At the r2SCAN level, RbCuC2 (P4/mmm) shows an elastic constant C33 of 314.9 GPa, an elastic constant C44 of 1.73 GPa and a Poisson's ratio (Hill average) of 0.295.
According to PBEsol, Ta2NbO6 (P42/mnm) has an elastic constant C33 of 427.2 GPa, an elastic constant C44 of 99.83 GPa and a Poisson's ratio (Hill average) of 0.313.
At the HISS level, Ca2YO3 (P-3m1) shows an elastic constant C33 of 253.6 GPa, an elastic constant C44 of 98.30 GPa, a Poisson's ratio (Hill average) of 0.224, a longitudinal speed of sound in a polycrystal of 7.669 km/s, a transverse speed of sound in a polycrystal of 4.571 km/s and an elastic Debye temperature of 631.1 K.
According to revPBE, zircon gadolinium vanadate has an elastic constant C33 of 269 GPa, an elastic constant C44 of 40.4 GPa and an elastic constant C66 of 15.8 GPa.
At the HSEsol level, europium(II) oxide (Fm-3m) shows an elastic constant C33 of 208 GPa, an elastic constant C44 of 57.0 GPa and an elastic constant C66 of 57.0 GPa. Experimentally, it has a C44 of 54 GPa (ultrasonic velocity).